First-principles data

AlBP2 in P-4m2, -1% uniaxial strain along [110] | r²SCAN | strain energy 0.717 meV/atom | stress along the uniaxial loading direction (positive for tension) -1.395 GPa
Y$_4$NSe$_2$S in No. 10 | r²SCAN | second-order elastic constant C$_{11}$ 176 GPa | second-order elastic constant C$_{12}$ 47.5 GPa | second-order elastic constant C$_{13}$ 63.8 GPa | second-order elastic constant C$_{22}$ 184 GPa | second-order elastic constant C$_{23}$ 63.2 GPa | second-order elastic constant C$_{33}$ 169 GPa
titanium monoxide (001)/hexagonal gallium nitride (11-20) contact | r2SCAN+rVV10 with HSE06 band edges (remark: this method failed a lab check: a barrier's change between two metals on one substrate) | Schottky barrier Φ$_n$ 0.538 eV | Schottky barrier Φ$_p$ 2.66 eV
Zr$_3$GaC in No. 63 | r²SCAN | median phonon energy weighted by contribution to the resistivity at 77 K 15 meV
half-Heusler zirconium nickel tin in No. 216 | r²SCAN | bulk modulus K 132 GPa
ZnTa2O6 in P42/mnm, (100) surface, ending in 3 O over ZnTa2 | r²SCAN | mean in-plane tensile surface stress -1.1 N/m
FeAlTeO$_6$ in No. 163, calculated at 600 K | r2SCAN+U | lattice thermal conductivity κ$_L$ of an individual 100 nm crystallite along the a axis 4.6 W/(m K) | b-axis lattice thermal conductivity of a single 100 nm grain 4.6 W/(m K) | lattice contribution to the thermal conductivity along c within one grain of size 100 nm 4.2 W/(m K)
rhombohedral titanium trifluoride | HSEsol | ΔH$_f$ -3.7 eV/atom; vs experiment: formation enthalpy = -1435 kJ/mol (298 K)
YPtP in P63/mmc | r²SCAN | worst-axis resistivity scaling figure of merit ρ$_0$ × λ 24.4 ×10⁻¹⁶ Ω m²
gamma′-TiNi$_3$ | SevenNet-0 (machine-learned potential) | lowest optical-branch frequency at the BZ center (negative for an imaginary mode) 165.9 1/cm
LaAuBi$_2$ in No. 139 | r2SCAN+rVV10 | La-site V$_{zz}$ -0.68 ×10²¹ V/m² | η$_Q$(La) 0.00 | absolute value of the nuclear quadrupole coupling constant of lanthanum 3.41 MHz | highest NQR transition frequency for La 0.730 MHz
Zr2Co3NiSi4 in P-4m2 | PET-OMat-S (machine-learned potential) | elastic stiffness constant C$_{44}$ 97.49 GPa | ν$_{VRH}$ 0.277 | speed of sound (longitudinal, polycrystalline) 6.680 km s⁻¹ | transverse acoustic velocity v$_T$ in polycrystalline form 3.708 km s⁻¹ | θ$_D$^el 514.9 K
Cs$_2$P$_2$SO$_5$ in No. 44 | HSE06+BSE | binding energy of the lowest zero-momentum exciton 2.949 eV | energy of the first bright exciton 4.241 eV
VSn$_2$ in No. 70 | r²SCAN | volume 20 Å³/atom; vs experiment: volume = 20.24 Å³/atom (diffraction)
tungstenite (tungsten disulfide) in No. 194, point defect Bi$_\text{S}$ | DD-RSH-CAM | 0–0 transition energy for electron capture starting from charge state 0 1.32 eV | E$_{rel}$ (e⁻ capture at q = 0) 0.08 eV | 300 K emission peak width (FWHM) for capture of a CBM electron by the 0 charge state 0.15 eV
mercury tungstate in No. 15 | r²SCAN | electron DOS effective mass 1.7 mₑ | effective density of states in the conduction band at 300 K 5.6e+19 per cm³ | energy offset of the second conduction band from the first 0.10 eV | m$_h$* 1.3 mₑ | DOS effective mass m*$_{DOS}$ (holes) 2.5 mₑ | valence-band effective DOS at 300 K 9.7e+19 per cm³
HfZrN in No. 65 | HSE06 | lowest optical-branch frequency at the BZ center (negative for an imaginary mode) 36.26 1/cm
Li7Ba2 in R-3m | r²SCAN | electron population outside the atomic regions per formula unit 7.12
DyCuCd in No. 189 | r²SCAN | imaginary part of the interband dielectric function at 0.5 eV 76 | imaginary part of the interband dielectric function at 0.75 eV 52 | imaginary part of the interband dielectric function at 1 eV 32 | imaginary part of the interband dielectric function at 1.25 eV 19 | imaginary part of the interband dielectric function at 1.5 eV 14 | imaginary part of the interband dielectric function at 2 eV 14
AuGa$_2$/InAlP$_2$ (110) | r2SCAN with HSE06 band edges (remark: this method failed a lab check: a barrier's change between two contacts on one III–V crystal; this method failed a lab check: a barrier's change between two nitrides or other such compounds on Si or Ge) | Schottky barrier Φ$_n$ 1.20 eV | Schottky barrier Φ$_p$ 1.03 eV
LiAc$_2$IrO$_6$ in No. 14 | r²SCAN | g(E$_F$) 0.15 per eV per atom
Ba$_2$PdCuBi$_2$ in No. 187 | r2SCAN+rVV10 | Fermi-level DOS projected onto Ba 5d orbitals (per eV per Ba atom) 0.14 | Fermi-level DOS projected onto Pd 4d orbitals (per eV per Pd atom) 0.23 | Fermi-level DOS projected onto Cu 3d orbitals (per eV per Cu atom) 0.10 | Fermi-level DOS projected onto Bi 6s orbitals (per eV per Bi atom) 0.011 | Fermi-level DOS projected onto Bi 6p orbitals (per eV per Bi atom) 0.39
Cs$_5$Au$_2$O in No. 63 | r²SCAN | ΔE$_{hull}$ 70 meV/atom | cohesive energy (E$_{coh}$) 2.20 eV/atom | calculated density 4.18 g/cm³ | DFT+SOC formation energy -0.533 eV/atom
Ni2AgAl5 in Imm2 | PBEsol | ΔH$_f$ -0.2 eV/atom
U4RuPt in P1 | r²SCAN | calculated E$_{gap}$ with SO coupling 0.00 eV
Ti2Pd9Sn in P4/mmm | r²SCAN | imaginary part of the interband dielectric function at 0.5 eV 15 | imaginary part of the interband dielectric function at 0.75 eV 57 | imaginary part of the interband dielectric function at 1 eV 41 | imaginary part of the interband dielectric function at 1.25 eV 46 | imaginary part of the interband dielectric function at 1.5 eV 50 | imaginary part of the interband dielectric function at 2 eV 42
CuFeAsO$_6$ in No. 15 | r2SCAN+U | largest magnetic moment from the spin density integrated over an atomic sphere 2.55 μ_B | energy by which the best altermagnetic configuration is favored over the best non-altermagnetic one -5.4 meV per magnetic atom
silver fluorosulfate in No. 12 | r2SCAN+rVV10 (remark: elastically unstable) | second-order elastic constant C$_{46}$ 4.3 GPa
NbTi$_5$C$_6$ in No. 164 | HSEsol | DOS near E$_F$ (about ±0.4 eV) 0.162 states/eV per atom
Sr$_3$Lu$_4$O$_9$ in No. 146 | r²SCAN | highest phonon frequency ω$_{max}$ 676 1/cm | zone-center wavenumber ν$_{LO}$ of the highest longitudinal mode 676 1/cm | average phonon frequency ⟨ω⟩ 273 1/cm | equivalent Debye temperature for the first phonon frequency moment 525 K | largest phonon DOS gap 23 1/cm | zero-point energy (ZPE) 50.9 meV/atom
antimony selenide in No. 12, point defect Se$_\text{i}$, growth conditions most conducive to defect formation | r2SCAN+rVV10 with HSE06 band edges | formation energy with the Fermi level at midgap 1.11 eV
PdPtCu in No. 107 | r²SCAN | mean Bader effective charge Q$_B$ of Pd -0.06 e | mean Bader effective charge Q$_B$ of Pt -0.28 e | mean Bader effective charge Q$_B$ of Cu 0.34 e